When fergusonite yttrium niobate (-2.25% biaxial strain in the (010) plane) is calculated with PBEsol, the atomic volume is 11.8 Å³/atom. When unstrained YNbO4 (C2/c) is measured, the volume is 12.22 Å³/atom (diffraction).

When Zr3AlN (space group Cmcm, no. 63) is calculated with r²SCAN, the atomic volume is 17.5 Å³/atom.